Crystal  Space group  Case  Functional  Remark  Result  observed
rhombohedral CdTiO₃ (022̄1)  R3c  -  r²SCAN  -  γ_surf 1.23 J m⁻²  -
SrMgPdSi2  I-4m2  -  PET-OMat-S (machine-learned potential)  -  single-crystal elastic constant C44 56.83 GPa; Hill-averaged Poisson ratio 0.237; longitudinal acoustic velocity (polycrystalline average) 5.377 km/s; v_t (polycrystal) 3.157 km/s; Debye temperature derived from elastic moduli 383.6 K  -
hexagonal Y₂CTe  P6₃/mmc  -  Boltzmann equation in the hybrid HSE06  without scattering by electrons; metallic, and in good metals electrons carry most of the heat; the lattice part leaves out scattering by electrons, so may be too high  max/min LTC anisotropy at 300 K (DFT-HSE06 + BTE) 1.15; lowest principal lattice thermal conductivity (LTC) at 300 K from an HSE06 phonon BTE calculation 5.17 W/(m K); directionally averaged HSE06 κ_L at 300 K 5.43 W/(m K)  -
ErNi4As2  P42/mnm  -  r²SCAN  -  plasma frequency ω_p 2.9 eV; r.m.s. band velocity at the Fermi level 0.27 ×10⁶ m/s; total density of states at E_F (spin up + spin down) 0.59 per eV per atom; electron–phonon coupling constant λ 0.25; λ_tr 0.27; phonon energy ħω where cumulative λ_tr(ω) reaches λ_tr/2 18 meV  -
orthorhombic Ca₂Co₂RhIr₂B₄  Fmmm  -  r²SCAN  -  V_zz at the Ca nucleus 3.29 ×10²¹ V/m²; quadrupole asymmetry parameter for calcium 0.87; magnitude of the Ca quadrupole coupling constant 3.24 MHz; highest zero-field quadrupole resonance frequency of the Ca nuclei 0.639 MHz; V_zz at the Co nucleus 2.50 ×10²¹ V/m²; quadrupole asymmetry parameter for cobalt 0.68  -
hexagonal ZrMnSi  P6̄2m  -  r²SCAN  -  spontaneous magnetization 0.64 T; spin polarisation P(E_F) 46 %  -
rhombohedral Rh₂S₃  R3̄c  -  HSE  -  computed energy gap 1.25 eV  Rh2S3 (Pbcn): band gap 0.8 eV (300 K, thermal activation)
tetragonal Mn₂RuAl₃  P4/mmm  -  r²SCAN  -  net magnetic moment μ 1.03 μ_B/atom  -
InAl3P2As2  P3m1  -  PET-MAD-S 1.6 (machine-learned potential)  -  formation enthalpy -0.57 eV atom⁻¹  -
MoTiCSi  R3m  at 6 GPa  r²SCAN  -  DOS within ~0.2 eV of E_F 0.745 states/eV per atom; mean magnitude of the group velocity on the Fermi surface 3.589 10⁵ m/s  -
monoclinic NaTm(SO₄)₂  P2₁/m  -  r2SCAN shifted to the HSE06 gap  4f levels left out  direct absorption onset at α = 1 μm⁻¹ 8.04 eV; computed absorption onset energy minus bandgap 0.18 eV; direct absorption onset at α = 10 μm⁻¹ 8.17 eV; direct absorption coefficient at 589 nm 0.00 per μm; ideal solar conversion efficiency of a 0.5 micron thick PV cell without phonon-assisted absorption 0.0 %  -
monoclinic Cu₂CdSnTe₃S (111̄)  Cm  terminated by Te over Sn, from the bulk band edges  HSE  -  surface ionization potential 5.14 eV  -
orthorhombic SrSnO₃  Cmcm  F replacing O (F_O), 4c site (0, 0.93, 0.25)  r2SCAN with HSE06 band edges  further charges may be stable  number of unpaired electrons per defect of charge +1 0.00; number of unpaired electrons per defect of charge 0 1  -
monoclinic GaSbTe₃  P2₁/m  -  r2SCAN+rVV10  -  magnitude of the Sb quadrupole coupling constant 30.2 MHz; highest zero-field quadrupole resonance frequency of the Sb nuclei 7.99 MHz  -
MgNi4Sn6  I-42m  -  r²SCAN  -  imaginary part of the dielectric constant due to interband transitions at 3 eV 17; imaginary part of the dielectric constant due to interband transitions at 5 eV 8.4  -
orthorhombic Ta₃VRu₂  Cmmm  -  r²SCAN  -  real dielectric function ε_1(633 nm) 0.45; imaginary part of the dielectric function at 633 nm 34  -